According to GGA-PBE, Cu1 Si2 Zr1 [P4/nmm, no. 129] has a shear modulus of 87 GPa and a modulus of elasticity in tension of 213 GPa.
According to GGA-PBE, Mg1 O2 Zn1 [Cm, no. 8] has an average volume per atom of 12 Å³ per atom.
According to GGA-PBE, As2 Cd1 Sr2 [Cmc2₁, no. 36] has a net magnetization of 0.0 Bohr magnetons per atom.
According to r²SCAN+rVV10, Br4 Pd1 Rb2 [I4/mmm, no. 139] has a net magnetization of 0.0 Bohr magnetons per atom.
According to PET-OMAD-S (machine-learned potential), Cd1 Mg1 Te2 [R3m, no. 160] has a bulk modulus B0 of 38 GPa.
At the r²SCAN+rVV10 level, As1 Cl3 [P2₁2₁2₁, no. 19] shows a net magnetization of 0.0 Bohr magnetons per atom.
At the r²SCAN level, Re1 Si8 W3 [P4/mmm, no. 123] shows a shear modulus of 189.4 GPa and a modulus of elasticity in tension of 449 GPa.
At the GGA-PBEsol level, antifluorite Li₂S (+2.4% biaxial strain in the (111) plane, other dimensions held) shows a mean nearest-neighbour distance of 2.457 Å, a minimum distance from S to its nearest neighbors of 2.457 Å and a maximum first-shell bond length around sulfur of 2.498 Å.
According to GGA-PBEsol, Ca3 N1 Si1 [Pm3̄m, no. 221] (on the lattice of Ca3GeN) has a mean free path of electrons at 300 K of 3.657 nm.
At the r²SCAN+D4 level, IrTe6Cl3 [R-3c] shows a smallest separation ΔE_min to the next band for near-edge hole states of 0.00 eV, a mh* along the lightest direction of 0.66 m₀, a hole effective mass in the heaviest direction of 0.93 m₀, an energy separation between the highest and second-highest valence bands at the VBM k-point of 0.00 eV, an energy separation between the CBM and the opposite-spin conduction band edge of 0.00 eV and a larger of the average electron and hole effective masses of 0.73 m₀.
According to WC, As1 Ca2 Cd2 I2 Sb1 [Fmm2, no. 42] (remark: doubtful) has a directionally averaged hole effective mass (harmonic mean) of 1.721 m₀.
At the PBEsol, quasi-harmonic to first order level, Al1 Ga1 Li4 Mg2 [P4̄m2, no. 115] shows a PBEsol coefficient of linear thermal expansion (CLTE) at 300 K, averaged over the three axes of 27.1 10⁻⁶/K and a mode-averaged Grüneisen parameter at 300 K calculated with the PBEsol functional of 1.31.
At the r²SCAN level, Pt5ZnAs [P4/mmm] shows an average volume per atom of 16 Å³ per atom.
According to VASP (PBE, rigid bands), CH3|Ge2Si1|H at +1.5% strain with 8×10¹² holes per cm² has an electric-field-induced change in Eg of 47 meV and a CET of 1.73 nm.
At the GGA-PBEsol level, La1 Si1 [Cmcm, no. 63] shows a phonon-limited resistivity along the most conductive direction at 300 K of 29.67 μΩ-cm, a resistivity anisotropy ρ_max/ρ_min of 1.77, a phonon contribution to the electrical resistivity at 77 K (Ziman formula) of 6.79 μΩ-cm, a temperature coefficient of resistivity (TCR) due to electron-phonon scattering at 300 K of 0.36 % per K, an electron momentum relaxation time at 300 K (Drude model) of 10.3 fs and a DFT-PBEsol intraband plasma frequency of 3.44 eV.
According to vdW-DF3-opt2, Ca1 Cl2 [P3̄m1, no. 164] has an average volume per atom of 27 Å³ per atom. In experiments on Ca1 Cl2 (Pnnm), the volume is 28.09 Å³/atom (diffraction).
According to LDA, rock-salt LaP [Fm3̄m, no. 225] has an average volume per atom of 26 Å³ per atom. When it is measured, the volume is 27.34 Å³/atom (diffraction).
At the r²SCAN level, Bi3 Pt2 Tl1 [Pm, no. 6] shows a net magnetization of 0.0 Bohr magnetons per atom.
At the VASP (PBEsol with hybrid band edges) level, cubic BN:Be (N_Be = 10^18.8 cm⁻³, T_growth = 1700 °C, anion share = 1) shows an acceptor level above the valence band maximum of 0.378 eV.
At the r²SCAN level, K1 Mg2 Na2 Sb4 [P4/nmm, no. 129] shows an average volume per atom of 29 Å³ per atom.
According to r²SCAN+rVV10, Zr2Br3Cl [Pm] has a formation energy per atom of -1.6 eV atom⁻¹.
At the GGA-PBE level, Br4 K1 Li3 [Pm3̄m, no. 221] shows an orientationally averaged electronic relative permittivity εr,∞ of 3.039, a direction-averaged n(0) of 1.743 and a birefringence Δn (ne − no) of 0.000.
At the r²SCAN+rVV10 level, β-CdUO₄ shows a bulk modulus B0 of 139 GPa.
According to r²SCAN, B2 O6 Zn3 [Pnnm, no. 58] has a D_calc of 5.00 g/cm^3, an E_hull (compound itself excluded from the hull) of 63 meV per atom and a cohesive energy of 5.12 eV atom⁻¹.
At the HSE level, O1 Pb2 Se1 [Pmmn, no. 59] shows a computed band gap Eg of 1.5 eV.
At the r²SCAN+U fit to orders, Monte Carlo level, rutile-type MnF₂ shows a Néel temperature from energy mapping of 58 K. As measured, it has a Néel temperature of 67 K (rutile).
At the GGA-PBEsol level, Pt4 Ru4 Sb1 [Cmmm, no. 65] (compare: mixture) shows a V_PBEsol of 15.66 Å³ per atom and an E_form at the PBEsol level of -0.072 eV atom⁻¹.
At the GGA-PBEsol level, zircon-type ScAsO₄ [I4₁/amd, no. 141] shows a Voigt–Reuss–Hill shear modulus of 71.97 GPa, an E_Hill of 187.2 GPa, a single-crystal elastic constant C11 of 255.8 GPa, a single-crystal elastic constant C12 of 60.00 GPa and a single-crystal elastic constant C13 of 114.5 GPa.
At the r²SCAN level, O6 Os2 Sc1 [P2₁/m, no. 11] (remark: the magnetic order is undecided) shows a maximum local magnetic moment of 0.11 μ_B, a magnetization of 0.06 T, an unsigned degree of spin polarisation at EF of 38 % and a FM stabilisation energy against the most favourable competing order of 2 meV per magnetic atom.
At the GGA-PBEsol level, wurtzite AlN [P63mc] (+1.5% biaxial strain in the (0001) plane) shows a strain component in the direction normal to (0001) of -0.935 %.
According to rev-vdW-DF2, RbCu2S2 [Pnnm] has a D_calc of 3.69 g/cm^3, an E_hull (compound itself excluded from the hull) of 77 meV per atom and a Fermi-level density of states of 0.43 per eV per atom.
At the HSE06@PBE level, Ga4 S1 Se3 [P3m1, no. 156] (+1% uniaxial strain along [1-100]) shows a computed Eg (direct) of 1.529 eV.